Table 8. First ionization energy of some elements
Element	IE (eV)
Cl	12.97
Nb	6.76
O	13.62
Ca	6.11
Lr	4.96
Li	5.39
La	5.58
Cd	8.99
Nd	5.53
I	10.45